Calculated properties

| Formula | Symmetry | System | Theory | Remark | V/N [Å³/atom] | experimental value |
|---|---|---|---|---|---|---|
| FeAsS | Pmn21 | - | DFT-r2SCAN | - | 14.7 | FeAsS (P-1): volume = 14.54 Å³/atom (diffraction) |
| MgZnO2 | P-3m1 | +0.5% uniaxial strain along [0001] | DFT (LDA) | - | 9.2 | - |
| Cs2CaVCl6 | Fm-3m | - | r2SCAN+U+rVV10 | - | 27.9 | - |
| Li3ZrV2S6 | C2/m | - | DFT-r2SCAN | - | 16.8 | - |
| perovskite potassium magnesium trifluoride | - | - | r2SCAN, at 300 K with vibrations | - | 12.9 | volume = 12.67 Å³/atom (diffraction) |
| tetragonal Mg3ZrIn4 | No. 139 | - | DFT-r2SCAN | - | 22.0 | - |
| trigonal Hf2TaC3 | No. 164 | - | DFT (LDA) | - | 11.6 | - |
| rhombohedral RhCo2Al4 | No. 166 | - | optPBE-vdW | - | 13.7 | - |
| orthorhombic ordered Mg0.4Zn0.6S | No. 44 | - | MACE-MPA-0 (machine-learned potential) | - | 21.4 | - |
| rhombohedral Y4As3 | No. 166 | - | r2SCAN+rVV10 | - | 26.7 | - |
| tetragonal EuAu3Ga | No. 107 | - | DFT-r2SCAN | - | 21.4 | - |
| cubic Rh2AgGe | No. 225 | - | rSCAN | - | 14.5 | - |
| hcp Hf | P63/mmc | - | WC | - | 21.8 | volume = 22.35 Å³/atom (diffraction) |
| tetragonal Hf4CrZn3 | No. 123 | - | DFT-r2SCAN | - | 17.6 | - |
| orthorhombic NpAu2Ge2 | No. 69 | - | DFT-r2SCAN | not the ground state | 20.2 | - |
| tetragonal Cd4MnPd5 | No. 123 | spins alternating (110) planes | DFT-PBEsol | - | 16.0 | - |
| tetragonal LaPtGaN | No. 129 | +2.4% uniaxial strain along [100] | DFT-PBEsol | - | 17.3 | - |
| SnPt3S8 | C2/m | - | rev-vdW-DF2 | - | 19.5 | - |
| cubic Sc2Pd | No. 227 | - | DFT-r2SCAN | - | 20.1 | - |
| monoclinic MnGa2F6 | No. 15 | - | r2SCAN+U | - | 14.9 | - |
| Sn2TaSe4Te2 | C2/m | +1% biaxial strain in the (001) plane | rVV10 | - | 28.6 | - |
| tetragonal Li3Mg | No. 139 | - | DFT-r2SCAN | - | 20.0 | - |
| tetragonal Cu4TiS4 | No. 121 | - | PET-OMat-S (machine-learned potential) | - | 17.5 | - |
| cubic CaCu3Rh4O12 | No. 204 | - | DFT-r2SCAN | - | 10.1 | - |